1. Ba3Ag2Bi4 in C2/m: r2SCAN+rVV10 calculated bandgap energy 0.00 eV
2. Ca3BiRu4O14 in R-3m: DFT-r2SCAN bulk modulus B 169 GPa
3. CdI2-type SiS2 in P-3m1: GW (G₀W₀@r2SCAN) calculated E_g (direct) 3.32 eV, QP renormalization factor Z_VBM 0.78, QP renormalization factor Z_CBM 0.80
4. HfTi2Ag in P4/mmm: DFT-r2SCAN mean Bader basin volume V_Bader of Ti 14.7 Å³, mean Bader basin volume V_Bader of Ag 22.9 Å³
5. Ca3Ni4In4, (001) film, about 8 Å thick (on the ordered crystal's own axes): DFT-PBEsol unit cell dimension a 7.690 Å, mean distance to the closest neighbouring atom 2.652 Å, thickness between the outermost atoms 7.105 Å
6. ZrPtNiZn in Imm2: HSE12s calculated bandgap energy 0.00 eV
7. HfNi2Ir in P4/mmm: DFT-r2SCAN Hf 5d partial density of states at the Fermi level per eV per Hf atom 0.14, Ni 3d partial density of states at the Fermi level per eV per Ni atom 0.86, Ir 5d partial density of states at the Fermi level per eV per Ir atom 0.55
8. KSmS2 in R-3m: r2SCAN+rVV10 mean Bader basin volume V_Bader of K 20.8 Å³, mean Bader basin volume V_Bader of Sm 17.9 Å³, mean Bader basin volume V_Bader of S 33.9 Å³
9. wurtzite CdO: DFT-PBEsol (remark: without LO-TO splitting) highest phonon wavenumber at q = 0 (without LO–TO splitting) 434 1/cm [experimental value: CdO (rocksalt, Fm-3m): highest zone-centre phonon 262 cm⁻¹ (infrared measurements)]
10. Zr2NiPdCu2Al2 in P-4m2: DFT-r2SCAN mean Bader basin volume V_Bader of Zr 13.4 Å³, mean Bader basin volume V_Bader of Ni 17.8 Å³, mean Bader basin volume V_Bader of Pd 22.3 Å³, mean Bader basin volume V_Bader of Cu 16.3 Å³, mean Bader basin volume V_Bader of Al 10.8 Å³
11. CrNb3S6 in P6322: DFT-r2SCAN maximum local moment m_max 2.84 μB, magnetization 0.20 T, abs((N_↑ − N_↓)/(N_↑ + N_↓)) at E_F 88 %, energy by which FM order is favored over the best competing order 17 meV per magnetic atom [experimental value: saturation moment per atom 0.268 μB (sqrt3 x sqrt3 Cr-intercalated 2H-NbS2, single crystal, 2 K, M(H) magnetometry)]
12. Ba3Hf2O7 in I4/mmm, conduction electrons: HSE06 + spin-orbit coupling Seebeck coefficient at 300 K and a carrier concentration of 1e+18 cm⁻³ -497 uV/K, Seebeck coefficient at 300 K and a carrier concentration of 1e+19 cm⁻³ -302 uV/K, Seebeck coefficient at 300 K and a carrier concentration of 1e+20 cm⁻³ -143 uV/K, Seebeck coefficient at 300 K and a carrier concentration of 1e+21 cm⁻³ -55 uV/K
13. Pt7Cu in Fm-3m: DFT-r2SCAN modulus of elasticity in shear 76 GPa, Young's modulus (Y) 209 GPa
14. Ir2InB in Imm2: DFT-r2SCAN density of states at the Fermi level 0.33 per eV per atom
15. La3NiGa3Sn2 in P-62m: DFT-r2SCAN interband imaginary permittivity ε″ at 0.5 eV 24, interband imaginary permittivity ε″ at 0.75 eV 32, interband imaginary permittivity ε″ at 1 eV 23, interband imaginary permittivity ε″ at 1.25 eV 27, interband imaginary permittivity ε″ at 1.5 eV 31, interband imaginary permittivity ε″ at 2 eV 25
16. hexagonal AuSn(10-11)/β-Mn-type Mo3Al2C(100): r2SCAN+rVV10 ideal work of separation 2.67 J/m^2, shortest interatomic distance across the interface 2.27 Å, work function of the film minus that of the substrate 0.0854 eV
17. tetragonal CuAl2(211)/hexagonal TlInS2(0001): r2SCAN+rVV10 (remark: this method failed a lab check: work of separation) ideal work of separation 0.458 J/m^2
18. MoRuP in P-62m: DFT-r2SCAN abs. cross section per particle volume (small sphere in water, 400–700 nm) 9.9 μm²/μm³, abs. cross section per particle volume (small sphere in water, 700–1350 nm) 2.6 μm²/μm³
19. LaPd5(11-22) in P6/mmm: DFT-r2SCAN work function φ 4.15 eV
20. RbBi3O4Cl2 in Amm2: DFT-r2SCAN energy above the convex hull 17 meV atom⁻¹, cohesive energy of the solid 3.67 eV atom⁻¹, density 6.80 g cm⁻³, formation energy with SOC -1.381 eV atom⁻¹
21. CsTe3I in C2: DFT-r2SCAN net magnetization 0.00 μB/atom
22. YAg3P in P4mm: DFT-HSE06 calculated bandgap energy 0.00 eV
23. V2MoFe in P4/mmm: DFT-r2SCAN unscreened Drude plasma energy 5.18 eV, lowest principal unscreened plasma frequency 5.06 eV, lowest volume plasmon energy E_p 12.64 eV, opaque-surface solar absorptance α_sol 38 %, visible light transmittance of a 10 nm film 12 %, hyperbolic bandwidth 0.00 eV
24. Ba3Th2HfAs6 in C2/m: r2SCAN+rVV10 EFG V_zz (Th) 6.56 ×10²¹ V/m², EFG asymmetry parameter η at the Th site 0.01, magnitude of e²qQ/h at the Th site 494 MHz, highest Th NQR frequency 148 MHz, EFG V_zz (Hf) 0.58 ×10²¹ V/m², EFG asymmetry parameter η at the Hf site 0.07